Computed values

## In3Ru (space group P42/mnm)
DFT-r2SCAN results
a: 7.021 angstrom
c lattice constant: 7.301 angstrom
observed: a = 7.003, c = 7.247 Å (diffraction)

## Sr3Pd4As4 (space group Pmmm)
r2SCAN+rVV10 results
magnetic moment per atom: 0.00 μ_B/atom

## Ru2CuAl3 (space group Cmmm), 99Ru Mössbauer spectrum
DFT-r2SCAN results
Ru isomer shift relative to Ru metal: -0.45 mm/s
Mössbauer quadrupole coupling of ruthenium: 0.08 mm/s
Vzz at the Ru nucleus: 1.07 ×10²¹ V/m²
η of the EFG at Ru: 0.57

## LiTaO3 (lithium tantalate) (space group Pnma), at 3 GPa
GLLB-SC results
theoretical minimum direct band gap: 5.300 eV
observed: LiTaO3 (R3c) at ambient pressure: smallest direct gap = 4.9 eV (298 K)

## Al4FeIr5 (space group P4/mmm)
DFT-r2SCAN results
Vzz at the Fe nucleus: -0.79 ×10²¹ V/m²
η of the EFG at Fe: 0.00

## CaI4Sn (space group C2/m)
r2SCAN+rVV10 shifted to the HSE06 gap results
refractive index at 589 nm for light polarized at 14° to a: 2.40
589 nm refractive index for polarization 15° off the c-axis: 2.49
refractive index along the b axis at 589 nm: 2.49

## CeRh (space group Cmcm)
DFT-r2SCAN results
Im ε_inter at ħω = 0.5 eV: 42
Im ε_inter at ħω = 0.75 eV: 37
Im ε_inter at ħω = 1 eV: 37
Im ε_inter at ħω = 1.25 eV: 33
Im ε_inter at ħω = 1.5 eV: 29
Im ε_inter at ħω = 2 eV: 24

## Hg2Mg2SSe5Zn2 (space group Cm)
DFT-PBEsol results
effective mass of electrons: 0.09 m_0

## As2Ni2Sr (space group I4/mmm)
DFT-r2SCAN results
shear modulus: 32.6 GPa
Young modulus: 83.9 GPa
Poisson's ratio (μ): 0.29
mass per unit volume: 6.46 g/cm^3
hydrostatic bulk modulus: 58.3 GPa
elastic anisotropy index Aᵁ: 2.0

## cubic ScS (100) deposited on cubic CdS (100)
r2SCAN+rVV10 with HSE06 band edges results
remark: this method failed a lab check: a barrier's change between two metals on one substrate
n-type SBH: 0.0448 eV
p-type SBH: 2.07 eV

## NaSbSn (space group P63mc)
r2SCAN+rVV10 results
⟨V_Bader⟩(Na): 10.9 Å³
⟨V_Bader⟩(Sn): 38.9 Å³
⟨V_Bader⟩(Sb): 43.8 Å³

## MnHfO4 (space group P2/c), at 300 K
r2SCAN+U results
κL,a: 4.9 W/(m·K)
lattice thermal conductivity along the b axis: 3.0 W/(m·K)
κ_lat (c axis): 4.7 W/(m·K)

## NbWRhIr (space group I-4m2), 193Ir Mössbauer spectrum
DFT-r2SCAN results
Ir isomer shift relative to Ir metal: 1.18 mm/s

## CuMgRh (space group Imma)
DFT-r2SCAN results
unscreened intraband plasma energy: 4.98 eV
minimum unscreened plasma energy over polarizations: 4.15 eV
lowest-energy plasmon: 11.50 eV
localised surface plasmon Q factor (−ε1/ε2) for 633 nm light: 0.43
solar energy absorption of an opaque layer: 33 %
fraction of daylight transmitted by a 10-nm-thick film: 26 %

## C8H16N4S2 (space group C2/c)
r2SCAN+rVV10 shifted to the HSE06 gap results
589 nm refractive index for polarization 31° off the c-axis: 1.66
refractive index at 589 nm for light polarized at 17° to a: 1.80
refractive index along the b axis at 589 nm: 1.98

## Hf2Al (space group I4/mcm)
DFT-r2SCAN results
cell volume per atom: 20.2 Å³/atom

## CuO2Sr (space group Cmcm), -1% biaxial strain in the (010) plane
PET-OMAD-S (machine-learned potential) results
remark: without LO-TO splitting
highest optical phonon frequency at Γ: 571 cm⁻¹
observed: unstrained CuO2Sr (Cmcm): highest zone-centre phonon = 580 cm⁻¹ (single crystal, polarized far-infrared reflectivity fit)

## rocksalt scandium nitride (space group Fm-3m), substitutional sulfur on the nitrogen site (SN)
r2SCAN with HSE06 band edges results
remark: further charges may be stable
(+/0) defect level above the top of the valence band: 0.92 eV
(+/0) defect level below the bottom of the conduction band: 0.00 eV

## In4LaSc5 (space group P4/mmm)
DFT-r2SCAN results
remark: metallic, and in good metals electrons carry most of the heat
B/G ratio: 2.07
speed of sound (longitudinal): 4.11 km s⁻¹
vt: 2.23 km s⁻¹
vm: 2.49 km s⁻¹
θ_Debye: 257 K
glass limit of κ_lat: 0.58 W/(m·K)

## CrMg2O6Ta (space group P21/m)
r2SCAN+U results
enthalpy of formation: -2.90 eV per atom

## C4H6CoN14 (space group P-1)
r2SCAN+rVV10 shifted to the HSE06 gap results
long-wavelength refractive index: 1.81
high-frequency dielectric constant: 3.26
refractive index at 589 nm: 1.85
Δn(λ → ∞): 0.301
birefringence at 589 nm: 0.341
Vd: 26

## Co3Ga2(110) surface (space group P4/mmm), 7.9 Å film
DFT-PBEsol results
surface energy per unit area: 1.86 J/m²

## Ag3W (space group Pmmm)
PET-OMAD-S (machine-learned potential) results
K0: 160 GPa

## AlHf2Pd2Sb (space group I-42d), Hf 4f core level, reference: hafnium, in space group 194
DFT-r2SCAN results
core-level-to-VBM binding energy difference: 14.94 eV
XPS binding energy shift: 0.74 eV
initial-state CLS: 0.55 eV
screening contribution to the core-level shift: 0.19 eV

## MnNb2Pd9 (space group P4/mmm)
PBEsol+DMFT results
largest paramagnetic-state d-shell local moment at long times: 4.225 μB
maximum instantaneous local moment of a d shell: 4.286 μB

## CrTe4V (space group Pnma)
r2SCAN+rVV10 results
remark: the magnetic order is undecided
highest magnetic moment on any atom: 3.15 μB
Js: 0.00 T
Fermi-level spin polarization magnitude: 0.00 %
energetic preference for ferromagnetism over the lowest-lying alternative ordering: -3 meV per magnetic atom

## Ba2SeTe (space group R3m)
r2SCAN+rVV10 results
dNN(Ba–Se): 3.34 angstrom
dNN(Ba–Te): 3.45 angstrom

## Hg2CdSe2S (space group Cmc21), (110) surface, ending in HgCdSeS over Hg2Se2
r2SCAN+rVV10 results
surface energy per unit area: 0.37 J/m²

## FH6NaO6Te (space group R3)
r2SCAN+rVV10 results
dNN(H–O): 0.99 angstrom
dNN(H–F): 1.48 angstrom
dNN(Te–O): 1.92 angstrom
dNN(Na–O): 2.33 angstrom

## I5K2P (space group I4mm)
r2SCAN+rVV10 results
convex hull distance ΔE_hull: 69 meV per atom
E_coh per atom: 2.39 eV per atom
mass per unit volume: 3.70 g/cm^3
heat of formation with spin-orbit effects included: -0.800 eV per atom

## CoGaNiRu (space group F-43m)
MACE-MPA-0 (machine-learned potential) results
cell volume per atom: 12.5 Å³/atom

## TlGdZnS3 (space group Cmcm)
r2SCAN+rVV10 results
convex hull distance ΔE_hull: 51 meV per atom
E_coh per atom: 4.33 eV per atom
mass per unit volume: 5.92 g/cm^3
heat of formation with spin-orbit effects included: -1.374 eV per atom